CaB6 (Pm-3m): theory against experiment

Entropy at 300 K
- calculated, PET-OMAD-S (machine-learned potential): 91.07 J/(K mol CaB6)
- calculated, PBE: 83.93 J/(K mol CaB6)
- calculated, PBEsol: 84.07 J/(K mol CaB6)
- lab: 18.47 cal/(mol K) (standard entropy, 298 K)

Lattice constant a
- calculated, PBE: 4.148 Å
- calculated, r²SCAN+D4: 4.125 Å
- calculated, RPBE: 4.179 Å
- calculated, HSEsol: 4.12 Å
- calculated, vdW-DF-cx: 4.141 Å
- calculated, SCAN: 4.127 Å
- calculated, r2SCAN: 4.139 Å
- calculated, r²SCAN+D3: 4.122 Å
- calculated, BEEF-vdW: 4.152 Å
- calculated, PBE0: 4.134 Å
- calculated, LDA: 4.088 Å
- calculated, B3LYP: 4.145 Å
- calculated, PBEsol: 4.129 Å
- calculated, HSE06: 4.135 Å
- lab: 4.148 Å (CaB6 type, X-ray diffraction)
- lab: 4.138 Å (CaB6 type)
- lab: 4.15 Å (CaB6 type (D21))
- lab: 4.145 Å (cubic)

Young's modulus
- calculated, PET-OMAD-S (machine-learned potential): 188 GPa
- calculated, revPBE+D3: 223 GPa
- calculated, MACE-MPA-0 (machine-learned potential): 150.5 GPa
- calculated, BLYP: 212 GPa
- calculated, RPBE: 208 GPa
- calculated, B3LYP: 228 GPa
- calculated, r²SCAN+D4: 234 GPa
- calculated, PBE: 214 GPa
- calculated, HSE06: 229.7 GPa
- calculated, LDA: 221 GPa
- calculated, PBEsol: 213.4 GPa
- calculated, PBE0: 230 GPa
- calculated, r2SCAN: 231 GPa
- calculated, LAK: 231 GPa
- lab: 451.11 GPa (293 K)
- lab: 451 GPa (CaB6 type)
- lab: 452 GPa (CaB6 type)

Density
- calculated, r²SCAN+rVV10: 2.47 g/cm³
- calculated, r2SCAN: 2.46 g/cm³
- calculated, PBEsol: 2.474 g/cm³
- calculated, HSE06: 2.47 g/cm³
- calculated, PBE: 2.442 g/cm³
- lab: 2.49 g/cm³ (cubic)
- lab: 2.43 g/cm³ (288 K)
- lab: 2460 kg/m³, or 2.46 g/cm³ (CaB6 type)

Highest zone-center phonon (calculated without LO-TO splitting)
- calculated, r2SCAN: 1280 cm⁻¹
- calculated, MACE-MPA-0 (machine-learned potential): 1257 cm⁻¹
- calculated, PET-MAD-S 1.6 (machine-learned potential): 1168 cm⁻¹
- calculated, CHGNet 0.3.0 (machine-learned potential): 1320 cm⁻¹
- calculated, LDA: 1315 cm⁻¹
- calculated, PBE: 1258 cm⁻¹
- calculated, PET-OMAD-S (machine-learned potential): 1257 cm⁻¹
- calculated, PBEsol: 1289 cm⁻¹
- lab: 1279 cm⁻¹ (powder, Raman at ambient pressure)
- lab: 1291 cm⁻¹ (13 K, Raman scattering)

Formation energy
- calculated, HSE06+D3: -0.453 eV/atom
- calculated, r2SCAN: -0.477 eV/atom
- calculated, PBE: -0.409 eV/atom
- calculated, PBEsol: -0.392 eV/atom
- calculated, HSEsol: -0.422 eV/atom
- calculated, LDA: -0.404 eV/atom
- calculated, SCAN: -0.457 eV/atom
- calculated, HSE06: -0.43 eV/atom
- calculated, PBE+D3: -0.418 eV/atom
- calculated, AM05: -0.376 eV/atom
- calculated, r²SCAN0: -0.482 eV/atom
- calculated, PBE0: -0.434 eV/atom
- calculated, revTPSS: -0.413 eV/atom
- calculated, r²SCAN+rVV10: -0.473 eV/atom
- lab: -28.6 kcal/mol, or -0.177 eV/atom (formation enthalpy, 298 K)

Band gap
- calculated, PBEsol: 0.00 eV
- calculated, HSE06+D3: 0.33 eV
- calculated, LAK: 0.17 eV
- calculated, AM05: 0.00 eV
- calculated, RPBE: 0.00 eV
- calculated, PBE: 0.00 eV
- calculated, r²SCAN0: 1.09 eV
- calculated, vdW-DF-cx: 0.00 eV
- calculated, B3LYP: 0.93 eV
- calculated, LDA: 0.00 eV
- calculated, PBE+D4: 0.00 eV
- calculated, r²SCAN+rVV10: 0.00 eV
- calculated, optB86b-vdW: 0.00 eV
- calculated, HSE06: 0.41 eV
- lab: 1.0 eV
- lab: 1.15 eV (cubic hexaboride, single crystal, ARPES combined with RIXS and x-ray absorption)

Debye temperature
- calculated, PET-MAD-S 1.6 (machine-learned potential): 926 K
- calculated, r2SCAN: 935.9 K
- calculated, PET-OMAD-S (machine-learned potential): 837.2 K
- calculated, HSE06: 932.5 K
- calculated, r²SCAN+D3(BJ): 941 K
- calculated, AM05: 894.9 K
- calculated, PET-OMat-S (machine-learned potential): 870.6 K
- calculated, PBE: 900.5 K
- calculated, LDA: 906.4 K
- calculated, PBEsol: 894.8 K
- calculated, MACE-MPA-0 (machine-learned potential): 739.2 K
- lab: 700 K (diffraction, x-ray)
- lab: 1085 K

Thermal expansion at 300 K
- calculated, PBEsol: 5.464 10⁻⁶/K
- calculated, PET-OMAD-S (machine-learned potential): 6.02 10⁻⁶/K
- calculated, PBE: 5.732 10⁻⁶/K
- lab: 6.5 10⁻⁶/K (cubic)
- lab: 6.48 10⁻⁶/K (CaB6 type)

Bulk modulus
- calculated, HSE06: 155.9 GPa
- calculated, PET-OMAD-S (machine-learned potential): 141.9 GPa
- calculated, PET-MAD-S 1.6 (machine-learned potential): 139 GPa
- calculated, B3LYP: 152 GPa
- calculated, vdW-DF-cx: 150 GPa
- calculated, PBEsol: 153.2 GPa
- calculated, r2SCAN: 155 GPa
- calculated, r²SCAN+rVV10: 157 GPa
- calculated, HSE06+D3: 162 GPa
- calculated, vdW-DF3-opt2: 154 GPa
- calculated, BLYP: 144 GPa
- calculated, AM05: 151.8 GPa
- calculated, revPBE+D3: 155 GPa
- calculated, r²SCAN+D3(BJ): 157.5 GPa
- lab: 170 GPa (powder, synchrotron XRD in a diamond anvil cell at room temperature)